Within r2SCAN+rVV10, Ag2CaBaAs2 (P-3m1, No. 164) is found to have a phonon entropy at 50 K of 41.4 J/(mol K), a phonon entropy at 100 K of 106.8 J/(mol K), a phonon entropy at 200 K of 197.4 J/(mol K), a phonon entropy at 298 K of 253.8 J/(mol K), a phonon entropy at 600 K of 357.0 J/(mol K) and a phonon entropy at 1000 K of 433.2 J/(mol K).

Within r2SCAN, Ba3MgSn3 (C2/m) is found to have an energy above hull (E_hull) of 33 meV/atom, a cohesive energy (E_coh) of 3.27 eV atom⁻¹, a Fermi-level density of states of 0.16 per eV per atom, an unrenormalized Sommerfeld coefficient γ0 of 2.66 mJ/(mol K²), a mass density of 5.11 g/cm3 and an E_form (SOC) of -0.753 eV atom⁻¹.

Within PBEsol+DMFT, W4Rh (R-3m) (on the lattice of Nb4Rh) is found to have an electronic specific heat coefficient Cel/T of 16.655 mJ/(mol K²).

tetragonal AgCsCl2 was studied in r2SCAN+rVV10, where its phonon entropy at 50 K equals 46.0 J/(mol K), its phonon entropy at 100 K equals 95.2 J/(mol K), its phonon entropy at 200 K equals 156.8 J/(mol K), its phonon entropy at 298 K equals 195.2 J/(mol K), its phonon entropy at 600 K equals 264.0 J/(mol K) and its phonon entropy at 1000 K equals 314.8 J/(mol K).

Within r2SCAN, Zn6Co6Hf (Immm, No. 71) is found to have an energy above hull (E_hull) of 26 meV/atom, a cohesive energy (E_coh) of 3.45 eV atom⁻¹, a Fermi-level density of states of 0.42 per eV per atom, an unrenormalized Sommerfeld coefficient γ0 of 12.9 mJ/(mol K²), a mass density of 9.06 g/cm3 and an E_form (SOC) of -0.097 eV atom⁻¹.

Within r2SCAN, ZnCo5 (C2/m, No. 12) is found to have an energy above hull (E_hull) of 48 meV/atom, a cohesive energy (E_coh) of 4.15 eV atom⁻¹, a Fermi-level density of states of 0.60 per eV per atom, an unrenormalized Sommerfeld coefficient γ0 of 8.52 mJ/(mol K²) and a mass density of 8.90 g/cm3.

Ca2ScHfP4 (P2/m) was studied in r2SCAN, where its energy above hull (E_hull) equals 67 meV/atom, its cohesive energy (E_coh) equals 4.92 eV atom⁻¹, its Fermi-level density of states equals 0.29 per eV per atom, its unrenormalized Sommerfeld coefficient γ0 equals 5.44 mJ/(mol K²), its mass density equals 4.18 g/cm3 and its E_form (SOC) equals -1.404 eV atom⁻¹.

Mo3B2 (P4/mbm) was studied in r2SCAN, where its Cp(300 K) equals 102.5 J/(mol K), its mass-specific heat capacity at 300 K equals 0.331 J/g·K and its electronic part of the specific heat equals 1.5 J/(mol K).

Mn4LaSi2 (Cmmm, No. 65) was studied in r2SCAN, harmonic, where its upper edge divided by lower edge of the lowest-frequency gap in the r2SCAN phonon spectrum (set to 1 without a gap) equals 1.23, its zero-point energy (r2SCAN) equals 34.7 meV/atom and its DFT (r2SCAN) vibrational entropy at T = 298 K equals 213.5 J/(mol K).

Na4PbNiO3 (P4/mmm) (double counting: following, bands: pbesol, kelvin: 600) was studied in PBEsol+DMFT at 600 K, where its minimum of the magnetic-ion character at the VBM and at the CBM (DMFT, 0 if gapless or if the gap is set by a wide band) equals 0.00 % and its electronic heat capacity coefficient by DMFT equals 2.7 mJ/(mol K²).

PdV (P4/mmm, No. 123) was studied in PET-OMAD-S (machine-learned potential), where its lowest zone-center optical phonon frequency (negative if imaginary) equals 176.9 1/cm, its αV/3 (300 K) equals 9.438 ppm/°C, its average Grüneisen parameter at 300 K equals 2.074, its Cp at 300 K equals 47.32 J/(mol K) and its entropy (298.15 K) equals 59.70 J/(mol K).

Ru3Ti (Pm-3m, No. 221) was studied in r2SCAN, where its lowest zone-center optical phonon frequency (negative if imaginary) equals 133.5 1/cm, its αV/3 (300 K) equals 10.26 ppm/°C, its average Grüneisen parameter at 300 K equals 2.852, its Cp at 300 K equals 100.92 J/(mol K) and its entropy (298.15 K) equals 143.20 J/(mol K).

amorphous Si65N18O9C8 (2.671 g/cm3) was studied in r2SCAN+rVV10 (remark: a learned potential made the glass), where its vibrational entropy (300 K) equals 1.78 k_B per atom and its zero point energy EZP equals 85.7 meV/atom.

MnZnGeO4 (Pnma, No. 62) was studied in r2SCAN+U, where its volume V at T = 300 K equals 11.90 Å³ per atom, its crystal density (300 K) equals 5.12 g/cm3, its static bulk modulus B0 equals 126 GPa, its B(0 K) equals 123 GPa, its B(300 K) equals 120 GPa and its Cp(300 K) equals 137.9 J/(mol K).

MoSi (P4/nmm) was studied in r2SCAN, where its energy above hull (E_hull) equals 57 meV/atom, its cohesive energy (E_coh) equals 5.52 eV atom⁻¹, its Fermi-level density of states equals 0.30 per eV per atom, its unrenormalized Sommerfeld coefficient γ0 equals 1.42 mJ/(mol K²) and its mass density equals 7.40 g/cm3.

Within r2SCAN, Ta2MnCo9 (P4/mmm) is found to have an energy above hull (E_hull) of 110 meV/atom, a cohesive energy (E_coh) of 5.16 eV atom⁻¹, a Fermi-level density of states of 0.71 per eV per atom, an unrenormalized Sommerfeld coefficient γ0 of 20.2 mJ/(mol K²), a mass density of 11.04 g/cm3 and an E_form (SOC) of -0.023 eV atom⁻¹.

Pt11W3 (Amm2, No. 38) was studied in r2SCAN, where its energy above hull (E_hull) equals 27 meV/atom, its cohesive energy (E_coh) equals 6.43 eV atom⁻¹, its Fermi-level density of states equals 0.65 per eV per atom, its unrenormalized Sommerfeld coefficient γ0 equals 21.6 mJ/(mol K²), its mass density equals 21 g/cm3 and its E_form (SOC) equals -0.232 eV atom⁻¹.

Within r2SCAN, Co3W (I4/mmm, No. 139) is found to have an energy above hull (E_hull) of 140 meV/atom, a cohesive energy (E_coh) of 5.40 eV atom⁻¹, a Fermi-level density of states of 0.53 per eV per atom, an unrenormalized Sommerfeld coefficient γ0 of 5.00 mJ/(mol K²), a mass density of 13.05 g/cm3 and an E_form (SOC) of 0.145 eV atom⁻¹.

Within r2SCAN, NbMn (Pm-3m, No. 221) is found to have an αV/3 (300 K) of 5.195 ppm/°C, an average Grüneisen parameter at 300 K of 1.361, a Cp at 300 K of 46.04 J/(mol K) and an entropy (298.15 K) of 51.94 J/(mol K).

Within r2SCAN+U, FeLiAs2O7 (C2, No. 5) is found to have a molar heat capacity at constant volume at 50 K of 32 J/(mol K), a molar heat capacity at constant volume at 100 K of 84 J/(mol K), a molar heat capacity at constant volume at 200 K of 158 J/(mol K), a molar heat capacity at constant volume at 298 K of 199 J/(mol K), a molar heat capacity at constant volume at 600 K of 248 J/(mol K) and a molar heat capacity at constant volume at 1000 K of 264 J/(mol K).

Measurements on NiSi (Pnma) find a Sommerfeld coefficient of 1.73 mJ/(mol K²). Within PBEsol+DMFT, B20 NiSi (P213, No. 198) is found to have an electronic specific heat coefficient Cel/T of 1.370 mJ/(mol K²).

CoFe3Nb2 (P63/mmc, No. 194) (under 4 GPa) was studied in PBEsol+DMFT, where its electronic specific heat coefficient Cel/T equals 29.436 mJ/(mol K²).

HfAs2 (I4/mcm) was studied in r2SCAN, where its energy above hull (E_hull) equals 28 meV/atom, its cohesive energy (E_coh) equals 4.85 eV atom⁻¹, its Fermi-level density of states equals 0.14 per eV per atom, its unrenormalized Sommerfeld coefficient γ0 equals 0.96 mJ/(mol K²), its mass density equals 9.38 g/cm3 and its E_form (SOC) equals -0.812 eV atom⁻¹.

Within r2SCAN, Sc3MgCu8 (P3m1) is found to have an energy above hull (E_hull) of 8 meV/atom, a cohesive energy (E_coh) of 3.97 eV atom⁻¹, a Fermi-level density of states of 0.57 per eV per atom, an unrenormalized Sommerfeld coefficient γ0 of 16.0 mJ/(mol K²) and a mass density of 6.35 g/cm3.

Within r2SCAN, CaTeO3 (P21, No. 4) is found to have a phonon entropy at 50 K of 13.0 J/(mol K), a phonon entropy at 100 K of 39.0 J/(mol K), a phonon entropy at 200 K of 86.0 J/(mol K), a phonon entropy at 298 K of 122.5 J/(mol K), a phonon entropy at 600 K of 198.5 J/(mol K) and a phonon entropy at 1000 K of 259.5 J/(mol K).

Within r2SCAN+rVV10, Y4SbTe3 (I4/mmm, No. 139) is found to have an energy above hull (E_hull) of 12 meV/atom, a cohesive energy (E_coh) of 5.00 eV atom⁻¹, a Fermi-level density of states of 0.49 per eV per atom, an unrenormalized Sommerfeld coefficient γ0 of 9.28 mJ/(mol K²), a mass density of 6.14 g/cm3 and an E_form (SOC) of -1.533 eV atom⁻¹.

Within r2SCAN, La3CoC4 (C2/m) is found to have an energy above hull (E_hull) of 0.0 meV/atom, a cohesive energy (E_coh) of 6.19 eV atom⁻¹, a Fermi-level density of states of 0.19 per eV per atom, an unrenormalized Sommerfeld coefficient γ0 of 3.52 mJ/(mol K²) and a mass density of 6.39 g/cm3.

Within r2SCAN, Al4GaAs2P3 (I-4m2, No. 119) is found to have a lowest zone-center optical phonon frequency (negative if imaginary) of 70.54 1/cm, an αV/3 (300 K) of 3.626 ppm/°C, an average Grüneisen parameter at 300 K of 0.554, a Cp at 300 K of 213.5 J/(mol K) and an entropy (298.15 K) of 244.8 J/(mol K).

Within r2SCAN+rVV10, Bi3InPt4Sr2 (P-4m2, No. 115) is found to have an energy above hull (E_hull) of 68 meV/atom, a cohesive energy (E_coh) of 4.50 eV atom⁻¹, a Fermi-level density of states of 0.50 per eV per atom, an unrenormalized Sommerfeld coefficient γ0 of 11.9 mJ/(mol K²), a mass density of 11.45 g/cm3 and an E_form (SOC) of -0.554 eV atom⁻¹.

Within r2SCAN, Li2MoO6Te (P21/c, No. 14) is found to have a phonon entropy at 50 K of 14 J/(mol K), a phonon entropy at 100 K of 49 J/(mol K), a phonon entropy at 200 K of 126 J/(mol K), a phonon entropy at 298 K of 193 J/(mol K), a phonon entropy at 600 K of 340 J/(mol K) and a phonon entropy at 1000 K of 460 J/(mol K).

Within PET-OMAD-S (machine-learned potential), Ni3RhSi8 (Pm-3m) is found to have an αV/3 (300 K) of 9.971 ppm/°C, an average Grüneisen parameter at 300 K of 1.770, a Cp at 300 K of 260.8 J/(mol K) and an entropy (298.15 K) of 257.6 J/(mol K).

The (100) surface of InIr2Nb2 (P4/mbm, No. 127) (11.5 Å thick) was studied in PBEsol+DMFT, where its electronic specific heat coefficient Cel/T equals 11.880 mJ/(mol K²).